First-principles data

Ba2Mg3Sn4 [C2/m] was studied in DFT-r2SCAN, where its resistivity times mean free path along worst axis equals 81.6 ×10⁻¹⁶ Ω m². Rh5IrGa6 [Immm] was studied in DFT-r2SCAN, where its states at Fermi level with spin-orbit coupling equals 0.36 per eV per atom. Within DFT-r2SCAN, Cr4AlGeC2 [P-6m2] is found to have a net magnetic moment of 0.00 μB per atom. Within r2SCAN+rVV10, trigonal CaMg2As2 (0001) with an AlB2-type YSi2 (10-11) overlayer, fit 2 (remark: this method failed a lab check: work of separation) is found to have a work of separation of 0.873 J/m². The (102) face of WFe5P3 [Amm2] was studied in DFT-r2SCAN, where its surface energy equals 1.48 J/m². MgB [Fmmm] was studied in DFT-r2SCAN, where its mean Bader basin volume (Mg) equals 11.6 Å³ and its mean Bader basin volume (B) equals 13.8 Å³. Sb2AsS2 [C2/m] was studied in r2SCAN+rVV10, where its elastic constant (C11) equals 59.6 GPa, its elastic constant (C12) equals 15.8 GPa, its elastic constant (C13) equals 7.1 GPa, its elastic constant (C22) equals 97.4 GPa, its elastic constant (C23) equals 34.2 GPa and its elastic constant (C33) equals 54.1 GPa. Fe4Rh5Au [P4/mmm] was studied in DFT-r2SCAN, where its nearest neighbours (Fe–Rh) equals 2.51 Å and its nearest neighbours (Rh–Au) equals 2.83 Å. As measured, Pt3Sn (Pm-3m) has a = 4 Å (diffraction). L12 Pt3Sn [Pm-3m] was studied in DFT-PBEsol, where its lattice constant a equals 4.006 Å. Within r2SCAN + spin-orbit coupling, conduction electrons in La4Se7S [P1] (remark: The undoped crystal's own electrons and holes change the coefficient by 10 μV/K or more up to 10¹⁹ per cm³ at 600 K and up to 10¹⁹ at 900 K, and the second set's often at heavier doping and lower temperature too. Those values, of which some even have their sign reversed, hang on the gap, and on giving electrons and holes the same relaxation time. r2SCAN usually makes a gap too narrow) is found to have a highest power factor over relaxation time (300 K) of 2.8 ×10¹⁰ W/(m K² s), a highest power factor over relaxation time (600 K) of 7.7 ×10¹⁰ W/(m K² s) and a highest power factor over relaxation time (900 K) of 13 ×10¹⁰ W/(m K² s). elemental silicon-I was studied in r2SCAN shifted to the HSE06 gap, where its direct absorption at 589 nm equals 0.00 per μm and its efficiency of an ideal solar cell 0.5 μm thick by direct absorption equals 0.5 %. gallosilicate sodalite Na4Ga3Si3O12Cl (at a temperature of 300 K) was studied in DFT-r2SCAN, where its frequency below which heat is carried in 100 nm grains (50%) equals 48 cm-1 and its frequency below which heat is carried in 100 nm grains (90%) equals 118 cm-1. Within r2SCAN shifted to the HSE06 gap, Tb2Ti2O7 [Fd-3m] is found to have an onset of direct absorption at 10 per μm of 4.74 eV, a direct absorption at 589 nm of 0.00 per μm and an efficiency of an ideal solar cell 0.5 μm thick by direct absorption of 0.0 %. Within r2SCAN+rVV10, hexagonal Ru (0001) with a rock-salt NdTe (100) overlayer, fit 3 is found to have a work of separation of 2.20 J/m², a shortest distance across of 2.69 Å and a contact potential of -1.70 eV. Sr2MgPtO6 [R-3] (at a temperature of 300 K) was studied in DFT-r2SCAN, where its cubic forces at classical thermal displacements percent of harmonic equals 16, its four phonon percent of heat carrying phonons scattering equals 24 and its tunnelling percent of conductivity equals 18. Within DFT-r2SCAN, Zr2RuAl3 [R-3m] is found to have a volume of 17.1 Å³ per atom.